DFT results

We ran r2SCAN on Pb3ZrTi2O9 (space group Pmm2) and found that its Pb 6s orbital occupancy per atom is 1.8, its occupied Pb 6s band center relative to the valence band maximum is -5.65 eV, its Pb 6p orbital occupancy per atom is 0.9, its occupied Pb 6p band center relative to the valence band maximum is -3.40 eV, its Zr 4d orbital occupancy per atom is 1.8 and its occupied Zr 4d band center relative to the valence band maximum is -3.59 eV.
When rhombohedral perovskite LaAlO3 ([0001] axis strained uniaxially by -0.8%) is calculated with PET-OMAD-S (machine-learned potential), the energy relative to the unstrained structure is 0.841 meV/atom and the uniaxial tensile stress (negative in compression) is -3.206 GPa.
When W on In's site next to a vacancy of Zn in InGaZnO4 (space group P2/m) (an ordered alloy) is calculated with HSE06, the defect magnetic moment μ in the q = +2 state is 1 μ_B, the defect magnetic moment μ in the q = +1 state is 0 μ_B and the defect magnetic moment μ in the q = 0 state is 1 μ_B.
When La2Sn3Bi3 (space group Pmmm) is calculated with r2SCAN+rVV10, the ωp is 6.10 eV, the r.m.s. Fermi speed is 8.14 ×10⁵ m/s, the ρ0λ product is 11.8 ×10⁻¹⁶ Ω m², the minimum plasma frequency is 5.90 eV, the ωp,max is 6.42 eV and the figure of merit ρλ along the optimal transport axis is 11.3 ×10⁻¹⁶ Ω m².
We ran r2SCAN with spin–orbit coupling on hole-type charge carriers in Li4SeO5 (space group C2/c) and found that its highest power factor normalised by the relaxation time at 300 K is 14 ×10¹⁰ W/(m K² s), its highest power factor normalised by the relaxation time at 600 K is 25 ×10¹⁰ W/(m K² s) and its highest power factor normalised by the relaxation time at 900 K is 27 ×10¹⁰ W/(m K² s).
When FePb2 (space group I4/mcm) is calculated with SevenNet-l3i5 (machine-learned potential), the C44 is 4.66 GPa, the largest normal-mode wavenumber at the simulation cell's Brillouin-zone center is 123.5 cm^-1, the Poisson's ratio (Voigt–Reuss–Hill average) is 0.436, the polycrystalline longitudinal sound velocity is 2.793 km/s, the transverse elastic wave velocity in the polycrystal is 0.943 km/s and the Debye characteristic temperature from elastic data is 113.4 K.
When ScAgAl (space group Amm2) is calculated with r2SCAN, the mass density is 5.292 g/cm^3, the ⟨dNN⟩ is 2.752 Å and the average distance from Al to its 3 nearest neighbors is 2.602 Å.
When the (B_Si + N_O) complex in alpha-quartz SiO2 (space group P3_221) is calculated with HSE06 (remark: B_Si–N_O(+2) has rearranged away from the named sites; the host may rearrange around B_Si–N_O(+2)), the (1+/2+) double donor level above the valence band is 0.17 eV and the (1+/2+) double donor level below the conduction band is 7.62 eV.
We ran r2SCAN on BaZn5 (space group P6/mmm) and found that its N(E) within ~0.2 eV of EF is 0.418 states/eV per atom, its intraband plasma frequency ωp (isotropic average) is 5.513 eV, its ab-plane unscreened plasma frequency is 6.549 eV, its unscreened plasma frequency along c is 2.323 eV, its (ρλ)_avg over directions is 13.67 10⁻¹⁶ Ω m² and its in-plane ρλ product is 10.10 10⁻¹⁶ Ω m².
We ran PBEsol on NbCu3Al2 (space group P6_3/mmc) and found that its lowest zone-center optical phonon frequency (negative if imaginary) is 60.77 cm^-1.
When a Va_Mg center in Ba2MgC6O6N6 (space group R-3) (in equilibrium with the competing phases the host would decompose into) is calculated with r2SCAN with HSE06 band edges (remark: further charges may be stable), the formation energy (EF = Eg/2) is 3.14 eV.
When ZrGa(101) surface (space group I4_1/amd) (outermost layer Ga, subsurface Zr and Ga) is calculated with r2SCAN, the vacuum work function is 3.8 eV.
We ran HSE06 on Cd2Zn3S2Se3 (space group R3m) ((11-20) biaxial strain, ε = -1%) and found that its volume is 24 Å^3/atom.
We ran r2SCAN on VCrC (space group P2_12_12) (remark: the magnetic order is undecided) and found that its magnetic moment per atom is 0.0 μB/atom.
When tetragonal SnO2(100) covered by hexagonal AgAlO2(11-20) is calculated with r2SCAN+rVV10, the W_sep is 1.49 J/m2, the shortest nearest-neighbour distance across the interface is 1.77 Å and the interface dipole Δ is -1.79 eV.
When monoclinic HfO2 is calculated with HSE06, the theoretical min. direct gap is 5.77 eV. Experimentally, it has a smallest direct gap of 5.61 eV (monoclinic, powder, 300 K, diffuse reflectance).